Simulation summary

Within GGA-PBE, AlInF4 [No. 216] is found to have a net moment of 0.00 μB per atom.

When POF3 (phase not stated) is measured, the density is 1.7 g/cm³ (at the melting point). trifluorophosphine oxide [No. 14] was studied in r²SCAN+D4, where its density equals 2.48 g/cm³ and its energy above competing phases equals 21 meV/atom.

Ti3CN2 [I4/mmm] was studied in rev-vdW-DF2, where its volume equals 9.7 Å³ per atom.

Within r²SCAN, Ta3B2S2 [No. 187] is found to have a density of 11.65 g/cm³, an energy above competing phases of 266 meV/atom, a cohesive energy of 6.80 eV/atom and a states at Fermi level of 0.37 per eV per atom.

barium fluorotitanate [No. 225] was studied in HSE, where its calculated least direct gap equals 7.27 eV, its density equals 2.79 g/cm³ and its energy above competing phases equals 14 meV/atom.

TaWSi [No. 46] (on the lattice of HfTaSi) was studied in GGA-PBEsol, where its density of states within about 0.2 eV of the Fermi level equals 0.781 states/eV per atom, its Drude plasma energy (mean over directions) equals 3.838 eV and its resistivity times mean free path, ρλ (mean over directions) equals 12.59 10⁻¹⁶ Ω m².

When SiAs (C2/m) is measured, the band gap is 1.45 eV (powder, diffuse reflectance). silicon monoarsenide [No. 10] was studied in HSE, where its calculated least direct gap equals 2.07 eV.

ZrGaTe [No. 139] was studied in r²SCAN, where its energy of formation equals -0.79 eV per atom.

Within r²SCAN+rVV10, BaZn(OH)4 [P4bm] is found to have a calculated band gap of 3.82 eV.

K3Pd6B2 [R-3m] was studied in r²SCAN, where its density equals 5.80 g/cm³, its energy above competing phases equals 47 meV/atom, its cohesive energy equals 3.76 eV/atom and its states at Fermi level equals 0.25 per eV per atom.

Within r²SCAN+rVV10, UTlS3 [No. 62] is found to have a net moment of 0.00 μB per atom.

antifluorite dipotassium selenide [No. 225] was studied in PW91, where its calculated smallest direct gap equals 2.262 eV.

Within r²SCAN, rubidium tellurate [No. 91] is found to have a density of 4.49 g/cm³, an energy above competing phases of -40 meV/atom and a cohesive energy of 3.68 eV/atom.

Within LAK, K2WCl6 [Fm-3m] is found to have a density of states within about 0.2 eV of the Fermi level of 1.198 states/eV per atom.

phosphoryl nitride [No. 19] (no spin) was studied in r²SCAN, where its density equals 2.77 g/cm³ and its cohesive energy equals 4.94 eV/atom.

Within HSE, CuMn2LiAs2 [No. 137] is found to have a calculated least direct gap of 1.64 eV.

When LiH (Fm-3m) is measured, the bulk modulus is 32 GPa (polycrystal, 298 K, 7Li isotope, Voigt average of single-crystal constants, ultrasound). Within DFT-LDA, LiH [Fm-3m] is found to have a bulk modulus of 41 GPa.

Within r²SCAN, MgIrGe [Pnma] is found to have a density of 9.81 g/cm³, an energy above competing phases of -45 meV/atom, a cohesive energy of 4.77 eV/atom and a states at Fermi level of 0.36 per eV per atom.

Within GGA-PBEsol, Sn2NaP2 [No. 166] is found to have a resistivity at 300 K of 95.9 μΩ cm.

Within r²SCAN, OsSbAs [No. 31] is found to have a density of 11.09 g/cm³, an energy above competing phases of 22 meV/atom and a cohesive energy of 4.66 eV/atom.

Within PBE0, TiSi2O6 [No. 21] is found to have a calculated smallest direct gap of 6.987 eV.

V2PbSr2O8 [No. 160] was studied in r²SCAN, where its volume equals 14.2 Å³ per atom.

nickel cobalt oxide [No. 74] was studied in HSE, where its calculated band gap equals 1.44 eV.

Within HSE, LiLaO3H2 [No. 11] (remark: without LO-TO splitting) is found to have a top optical phonon of 3913 cm⁻¹.